Experimental results

- EuFe2As2 (Fmmm, orthorhombic low-temperature phase, for Fe): ordered moment (experimental) 0.98 μB
- LaMnGe (P4/nmm, powder, for Mn, 2 K): ordered moment (experimental) 3.58 μB
- CeRh3Si2 (Imma, orthorhombic, pseudo-hexagonal, for Ce): ordered moment (experimental) 1.23 μB
- Cu2Fe2Ge4O13 (P21/m, at 1.5 K, by neutron diffraction, on a single crystal, for Cu): ordered moment (experimental) 0.38 μB
- MnB2 (P6/mmm, by neutron diffraction, for Mn): ordered moment (experimental) 2.6 μB
- LaCrGe3 (P63/mmc, powder, hexagonal perovskite, for Cr, 5 K): ordered moment (experimental) 1.4 μB
- HoSb (Fm-3m, powder, for Ho): ordered moment (experimental) 9.3 μB
- EuCu5 (P6/mmm, for Eu, 2 K): ordered moment (experimental) 7 μB